At the vdW-DF-cx level, tetragonal CsAuI3 perovskite in I4/mmm shows a lattice parameter a of 8.169 Å and a unit cell dimension c of 11.901 Å. Experimentally, it has a = 8.285, c = 12.085 Å (tetragonal distorted perovskite, single crystal, 298 K, single-crystal X-ray diffraction).
At the DFT (r2SCAN) level, the point defect Zr(La) in LaNi₂O₄ in #15 (1/4 substitution) shows a lattice parameter a of 8.050 Å, a lattice parameter b of 9.596 Å, a unit cell dimension c of 5.706 Å, a doped-site bond distance d_avg, averaged over the 8 nearest neighbours of 2.245 Å and a change in average atomic volume of -4.741 %.
According to DFT (r2SCAN), the point defect Ge(As) in InAsS₄ in #82 (1/5 substitution) has a lattice parameter a of 5.766 Å, a unit cell dimension c of 9.452 Å, a doped-site bond distance d_avg, averaged over the 4 nearest neighbours of 2.212 Å and a change in average atomic volume of -0.548 %.
According to DFT (r2SCAN), Sc2RuPd in P4/mmm has a lattice parameter a of 3.254 Å, a unit cell dimension c of 6.415 Å, a theoretical density of 7.272 g/cm³, a ⟨dNN⟩ of 2.783 Å and a shortest interatomic distance d_min of 2.761 Å.
At the SCAN level, CrC₆O₆ in #62 shows a lattice parameter a of 11.512 Å, a lattice parameter b of 10.942 Å and a unit cell dimension c of 6.215 Å. Measurements on it find a = 11.769, b = 11.092, c = 6.332 Å (diffraction, on the paper's own axes).
According to DFT (r2SCAN), the point defect Ta(Nb) (6-fold site) in TiNb₂AlC₃ in #160 (1/8 substitution) has a lattice parameter a of 3.128 Å, a unit cell dimension c of 29.44 Å, a doped-site bond distance d_avg, averaged over the 6 nearest neighbours of 2.226 Å and a change in average atomic volume of -0.084 %.
According to DFT (PBEsol), the point defect Er(Nb) in AlB2-type NbB₂ in #191 (1/8 substitution) has a lattice parameter a of 3.106 Å, a unit cell dimension c of 3.324 Å, a doped-site bond distance d_avg, averaged over the 12 nearest neighbours of 2.461 Å and a change in average atomic volume of 1.725 %.
According to DFT (r2SCAN), wurtzite MgTe in P63mc (at 1 GPa) has a lattice parameter a of 4.535 Å, a unit cell dimension c of 7.389 Å, a theoretical density of 3.834 g/cm³, a ⟨dNN⟩ of 2.774 Å, a shortest Te nearest-neighbour distance of 2.774 Å and a maximum first-shell Te–neighbour separation r_max of 2.779 Å. Experimentally, MgTe (hexagonal, P63mc) at ambient pressure has a density of 3.86 g/cm³. Experimentally, MgTe (wurtzite, P63mc) at ambient pressure has a = 4.53, c = 7.38 Å.
At the DFT (r2SCAN) level, Cu₇S₅SeTe in #160 (P = 3 GPa) shows a lattice parameter a of 3.618 Å, a unit cell dimension c of 66.47 Å, a theoretical density of 5.365 g/cm³, a ⟨dNN⟩ of 2.236 Å, a shortest Te nearest-neighbour distance of 2.514 Å and a maximum first-shell Te–neighbour separation r_max of 2.548 Å.
At the DFT (r2SCAN) level, Sc4RuCo in I422 (at 6 GPa) shows a lattice parameter a of 6.197 Å, a unit cell dimension c of 5.660 Å, a theoretical density of 5.192 g/cm³, a ⟨dNN⟩ of 2.686 Å, a shortest Sc nearest-neighbour distance of 2.686 Å and a maximum first-shell Sc–neighbour separation r_max of 2.686 Å.
According to DFT (r2SCAN), Rb₂In₂PbSn in #99 has a lattice parameter a of 4.958 Å, a unit cell dimension c of 8.956 Å, a theoretical density of 5.478 g/cm³, a ⟨dNN⟩ of 3.281 Å, a shortest Rb nearest-neighbour distance of 3.705 Å and a maximum first-shell Rb–neighbour separation r_max of 4.104 Å.
According to DFT (PBEsol), 1T-CrTe₂ in #164 has a lattice parameter a of 3.750 Å and a unit cell dimension c of 5.986 Å. In experiments on it, a = 3.782, c = 6.02 Å (single crystal, 120 K, single-crystal X-ray diffraction).
According to vdW-DF2, CoB in #62 has a lattice parameter a of 5.352 Å, a lattice parameter b of 3.080 Å and a unit cell dimension c of 3.959 Å. In experiments on it, a = 5.25, b = 3.042, c = 3.956 Å (powder X-ray diffraction, on the paper's own axes).
At the DFT (r2SCAN) level, BaZnO2 in Cmcm (at 5 GPa) shows a lattice parameter a of 3.432 Å, a lattice parameter b of 11.85 Å, a unit cell dimension c of 5.842 Å, a theoretical density of 6.564 g/cm³, a ⟨dNN⟩ of 2.149 Å and a shortest Ba nearest-neighbour distance of 2.709 Å.
At the DFT (r2SCAN) level, WInO₄ in #14 (uniaxially strained by -2.4% along [100]) shows a lattice parameter a of 5.576 Å, a lattice parameter b of 4.830 Å, a unit cell dimension c of 5.663 Å, a theoretical density of 8.387 g/cm³, a ⟨dNN⟩ of 1.966 Å and a shortest O nearest-neighbour distance of 1.916 Å.
At the DFT (r2SCAN) level, Ti₂PtNiGe₂ in #160 (uniaxially strained by -1% along [0001]) shows a lattice parameter a of 4.103 Å, a unit cell dimension c of 19.91 Å, a theoretical density of 8.491 g/cm³, a ⟨dNN⟩ of 2.450 Å, a shortest Ni nearest-neighbour distance of 2.398 Å and a maximum first-shell Ni–neighbour separation r_max of 2.489 Å.
According to DFT (PBEsol), Ta₂MoVC₄ in #25 has a lattice parameter a of 2.950 Å, a lattice parameter b of 5.603 Å, a unit cell dimension c of 5.073 Å, a theoretical density of 11.03 g/cm³ and a ⟨dNN⟩ of 2.171 Å.
According to DFT (r2SCAN), the point defect Ga(Si) (site 4 of 5) in Sn₇Si₅ in #6 (1/10 substitution) has a lattice parameter a of 7.499 Å, a lattice parameter b of 4.306 Å, a unit cell dimension c of 10.56 Å, a doped-site bond distance d_avg, averaged over the 4 nearest neighbours of 2.579 Å and a change in average atomic volume of 0.348 %.
According to hybrid DFT (HSE06), Ag₄CdHgSn₂S₄Se₄ in #1 (P = 2 GPa) has a lattice parameter a of 7.296 Å, a lattice parameter b of 7.328 Å, a unit cell dimension c of 8.218 Å, a theoretical density of 5.800 g/cm³, a ⟨dNN⟩ of 2.480 Å and a shortest Sn nearest-neighbour distance of 2.403 Å.
At the hybrid DFT (HSE06) level, SrSnZr2O6 in R3 (at 8 GPa) shows a lattice parameter a of 5.669 Å, a unit cell dimension c of 14.59 Å, a theoretical density of 5.947 g/cm³, a ⟨dNN⟩ of 2.103 Å, a shortest Sn nearest-neighbour distance of 2.280 Å and a maximum first-shell Sn–neighbour separation r_max of 2.280 Å.
At the DFT (r2SCAN) level, the point defect C(P) (site 2 of 2) in La₆As₂P₃S in #2 (1/9 substitution) shows a lattice parameter a of 4.284 Å, a lattice parameter b of 8.575 Å, a unit cell dimension c of 9.585 Å, a doped-site bond distance d_avg, averaged over the 6 nearest neighbours of 2.846 Å and a change in average atomic volume of -1.205 %.
According to DFT (r2SCAN), OsRuRh₈ in #10 has a lattice parameter a of 4.651 Å, a lattice parameter b of 2.685 Å, a unit cell dimension c of 11.10 Å, a theoretical density of 13.48 g/cm³, a ⟨dNN⟩ of 2.668 Å and a conventional unit-cell parameter β of 98.05 deg.
According to DFT (PBEsol), ScGaN₂ in #156 (P = 1.5 GPa) has a lattice parameter a of 3.350 Å, a unit cell dimension c of 5.212 Å, a theoretical density of 4.677 g/cm³, a ⟨dNN⟩ of 1.978 Å, a shortest Ga nearest-neighbour distance of 1.938 Å and a maximum first-shell Ga–neighbour separation r_max of 2.007 Å.
According to HSE06+D3, C₂H₆N₁₀S₂ in #2 (biaxial ε∥ = -1%, (001) plane) has a lattice parameter a of 5.383 Å, a lattice parameter b of 5.766 Å, a unit cell dimension c of 7.161 Å, a theoretical density of 1.849 g/cm³, a ⟨dNN⟩ of 1.249 Å and a shortest C nearest-neighbour distance of 1.326 Å.
At the DFT (r2SCAN) level, Pb₂CdSeTe₂ in #44 shows a lattice parameter a of 4.412 Å, a lattice parameter b of 6.315 Å, a unit cell dimension c of 13.25 Å, a theoretical density of 7.748 g/cm³, a ⟨dNN⟩ of 3.052 Å and a shortest interatomic distance d_min of 2.880 Å.
According to DFT (r2SCAN), the point defect In(Cd) (site 2 of 3) in CdZnO₂ in #156 (dopant: In, 16.7%) has a lattice parameter a of 3.397 Å, a unit cell dimension c of 16.91 Å, a doped-site bond distance d_avg, averaged over the 4 nearest neighbours of 2.136 Å and a change in average atomic volume of 0.105 %.
According to HSE06+D3, TiSn₃S₃Se₅ in #6 has a lattice parameter a of 6.215 Å, a lattice parameter b of 7.427 Å, a unit cell dimension c of 6.425 Å, a theoretical density of 5.011 g/cm³, a ⟨dNN⟩ of 2.551 Å and a conventional unit-cell parameter β of 90.46 deg.
At the hybrid DFT (HSE06) level, CsCrTeO6 in P312 (at 5 GPa) shows a lattice parameter a of 5.049 Å, a unit cell dimension c of 6.284 Å, a theoretical density of 4.890 g/cm³, a ⟨dNN⟩ of 1.968 Å and an average nearest-neighbor distance at the 6-coordinate Cs site of 2.913 Å.
At the DFT (r2SCAN) level, the point defect I(Br) in Sr₄BiTe₂Br in #139 (1/4 substitution) shows a lattice parameter a of 6.690 Å, a unit cell dimension c of 13.54 Å, a doped-site bond distance d_avg, averaged over the 6 nearest neighbours of 3.455 Å and a change in average atomic volume of 0.876 %.
At the DFT (r2SCAN) level, In₅Ga₃As₈ in #25 (ordered Pmm2 structure with 38% unlike-atom pairs) shows a lattice parameter a of 4.199 Å, a lattice parameter b of 8.402 Å, a unit cell dimension c of 11.91 Å, a theoretical density of 5.463 g/cm³ and a ⟨dNN⟩ of 2.549 Å.
At the hybrid DFT (HSE06) level, KTlI₂ in #166 (P = 4 GPa) shows a lattice parameter a of 4.680 Å, a unit cell dimension c of 23.61 Å, a theoretical density of 5.530 g/cm³, a ⟨dNN⟩ of 3.334 Å, a shortest K nearest-neighbour distance of 3.325 Å and a maximum first-shell K–neighbour separation r_max of 3.325 Å.
At the DFT (r2SCAN) level, Al₃GaO₄ in #1 shows a lattice parameter a of 5.004 Å, a lattice parameter b of 5.006 Å, a unit cell dimension c of 5.650 Å, a theoretical density of 3.013 g/cm³, a ⟨dNN⟩ of 1.805 Å and a shortest Ga nearest-neighbour distance of 1.933 Å.